{"compound": "WS2/GeH van der Waals heterostructure", "method": "r2SCAN+rVV10 with HSE06 band edges", "remark": "this method failed a lab check: barrier for holes", "band offset VBM(GeH) − VBM(WS2) [eV]": 0.748}
{"compound": "YIr2CuB", "space_group": "P4/mmm, #123", "method": "r2SCAN meta-GGA", "avg. Bader vol. (Y) [Å³]": 13.1, "avg. Bader vol. (Ir) [Å³]": 20.2, "avg. Bader vol. (Cu) [Å³]": 12.6, "avg. Bader vol. (B) [Å³]": 6.8}
{"compound": "SrPbSO6", "space_group": "P312, #149", "system": "on the lattice of CaPbSO6", "method": "r2SCAN meta-GGA", "lowest zone-center optical phonon frequency (negative if imaginary) [cm⁻¹]": -57.03, "average high-frequency dielectric constant": 3.946, "static refractive index n(0) averaged over directions": 1.986, "n_e − n_o": -0.347}
{"compound": "K2SrP4O12", "space_group": "I-4, #82", "system": "Li dopant on a Sr site", "method": "r2SCAN with HSE06 band edges", "remark": "further charges may be stable", "(0/-) level relative to the valence band maximum [eV]": 2.15, "(0/-) level's depth below the conduction band minimum [eV]": 5.50}
{"compound": "RhSbSe", "space_group": "P213, #198", "system": "P dopant on a Se site", "method": "r2SCAN with HSE06 band edges", "(0/-) level relative to the valence band maximum [eV]": 0.01, "(0/-) level's depth below the conduction band minimum [eV]": 1.18}
{"compound": "TaMoCN", "space_group": "P3m1", "method": "DFT (PBEsol)", "average volume per atom [Å3/atom]": 10.5}
{"compound": "GaTe(110)", "space_group": "I4/mcm, #140", "method": "r2SCAN+rVV10", "surface ionization energy [eV]": 4.58, "experiment": "GaTe (C2/m): surface ionisation energy = 4.95 eV"}
{"compound": "Li2Tl2ThS4", "space_group": "C2/m, #12", "method": "r2SCAN meta-GGA", "r2SCAN band gap without spin-orbit coupling [eV]": 2.33}
{"compound": "CuGaCl4", "space_group": "I-4, #82", "method": "r2SCAN meta-GGA", "calculated band gap [eV]": 2.41}
{"compound": "Ba2LaNbO6", "space_group": "C2/m, #12", "method": "RS-DDH", "calculated largest energy gap near the Fermi level [eV]": 5.123, "calculated energy gap between occupied and unoccupied states [eV]": 5.123}
{"compound": "amorphous In20Te80", "method": "r2SCAN+rVV10", "volumetric mass density [g/cm³]": 5.731, "average coordination number": 2.867, "average bond length d_avg [angstrom]": 2.859, "ΔE_f [eV/atom]": -0.104}
{"compound": "KNb3O8", "space_group": "Cmcm", "system": "on the r2SCAN structure", "method": "B3LYP", "calculated minimum direct energy gap [eV]": 4.59}
{"compound": "Ga4GeS7", "space_group": "Pc", "method": "r2SCAN meta-GGA", "largest electro-optic tensor element r_ij [pm/V]": 3.62, "maximum n³r [pm/V]": 49.9, "max. EO figure of merit n³r/ε_r (ε_r parallel to the field) [pm/V]": 3.54}
{"compound": "Nb9VO25", "space_group": "I-4, #82", "method": "r2SCAN meta-GGA", "hole effective mass in the ab plane [m_e]": 7.4, "hole effective mass along the c axis [m_e]": 3.0}
{"compound": "SrNiCuSi", "space_group": "P-3m1, #164", "method": "r2SCAN meta-GGA", "avg. Bader vol. (Sr) [Å³]": 20.2, "avg. Bader vol. (Ni) [Å³]": 17.4, "avg. Bader vol. (Cu) [Å³]": 16.9, "avg. Bader vol. (Si) [Å³]": 21.0}
{"compound": "FeCo3B4", "space_group": "Pm, #6", "system": "Cu dopant on a Co site (site 1 of 3), 1 in 12", "method": "DFT (PBEsol)", "ΔE_sub [eV]": 1.09}
{"compound": "Mn5Ge4O18", "space_group": "C2/m, #12", "method": "r2SCAN meta-GGA", "elastic shear modulus [GPa]": 50, "Young's modulus of elasticity [GPa]": 133}
{"compound": "eitelite Na2Mg(CO3)2", "system": "mobile electrons", "method": "HSE06 + spin-orbit coupling", "largest ratio of power factor to scattering time at 300 K [×10¹⁰ W/(m K² s)]": 4.6, "largest ratio of power factor to scattering time at 600 K [×10¹⁰ W/(m K² s)]": 13, "largest ratio of power factor to scattering time at 900 K [×10¹⁰ W/(m K² s)]": 22}
{"compound": "film of PdSb on CdS (10-10)", "method": "r2SCAN with HSE06 band edges", "remark": "this method failed its lab check", "electron injection barrier [eV]": 0.62, "hole injection barrier [eV]": 1.54}
{"compound": "BaTe3", "space_group": "Pmm2, #25", "method": "r2SCAN+rVV10", "g(E_F) [per eV per atom]": 0.18}
{"compound": "Cm(OH)2Cl", "space_group": "P21/m, #11", "method": "r2SCAN meta-GGA", "VB1–VB2 splitting in the spin channel of the VBM [eV]": 0.06}
{"compound": "YMoB4", "space_group": "Pbam", "method": "r2SCAN meta-GGA", "Frohlich constant for electrons": 0.079, "electron polaron binding energy [meV]": 2.5, "polaronic electron mass [m_e]": 0.48, "mean LO phonon frequency ω_LO [meV]": 31}
{"compound": "Y3In", "space_group": "I4/mmm, #139", "method": "r2SCAN meta-GGA", "Y 4d electron count per atom (filled states)": 2.1, "barycentre of the filled part of the Y 4d band referenced to the Fermi energy [eV]": -1.07, "In 5s electron count per atom (filled states)": 1.2, "barycentre of the filled part of the In 5s band referenced to the Fermi energy [eV]": -5.59, "In 5p electron count per atom (filled states)": 2.5, "barycentre of the filled part of the In 5p band referenced to the Fermi energy [eV]": -1.64}
{"compound": "Ca2Sn3O8", "space_group": "C2/m, #12", "method": "r2SCAN meta-GGA", "Frohlich constant for electrons": 1.57, "electron polaron binding energy [meV]": 110, "polaronic electron mass [m_e]": 0.50, "hole Fröhlich coupling constant": 6.98, "mean LO phonon frequency ω_LO [meV]": 69}
{"compound": "BN (0001) [P63/mmc]/Ba2OTe (001) [P4/nmm] heterostructure", "method": "r2SCAN+rVV10 with HSE06 band edges", "band offset VBM(BN) − VBM(Ba2OTe) [eV]": -2.61, "band offset CBM(BN) − CBM(Ba2OTe) [eV]": 0.49}
{"compound": "monoclinic HfO2", "system": "Mg dopant on a Hf site next to an O vacancy", "method": "r2SCAN meta-GGA", "remark": "at or just beyond a band edge in HSE06", "(2-/3-) level relative to the valence band maximum [eV]": 4.92}
{"compound": "TiW (100) [Fd-3m] [bcc (100)]/SrO (100) [Fm-3m] junction", "method": "r2SCAN+rVV10", "minimum interfacial distance [angstrom]": 2.02, "interface dipole potential step ΔV [eV]": 3.28}
{"compound": "HfTi2S6", "space_group": "P-31m, #162", "method": "r2SCAN+rVV10", "calculated band gap [eV]": 0.52}
{"compound": "FeInZrS3", "space_group": "Cmcm, #63", "method": "r2SCAN meta-GGA", "d ln M/d ln V": 0.21, "bulk modulus B [GPa]": 36.6}
{"compound": "CsFeTiSe3", "space_group": "P21/m", "method": "r2SCAN+rVV10", "zz component of the Ti electric-field-gradient tensor in its principal axis system [×10²¹ V/m²]": -2.55, "η of the EFG at Ti": 0.18, "size of the Ti NMR quadrupolar coupling C_Q [MHz]": 15.2, "maximum titanium nuclear quadrupole resonance (NQR) frequency [MHz]": 3.25}
{"compound": "In4Co4BiSb3", "space_group": "P-43m, #215", "method": "HSE06 hybrid DFT", "mean density of states in a window of roughly ±0.4 eV centred on E_F [states/eV per atom]": 0.552}
{"compound": "rhombohedral Al4C3", "method": "QSGW with the vertex", "bandgap E_g (QSGW + vertex) [eV]": 2.64, "smallest direct gap in vertex-corrected quasiparticle self-consistent GW [eV]": 3.34, "experiment": "band gap = 2.3 eV (single crystal, optical absorption)"}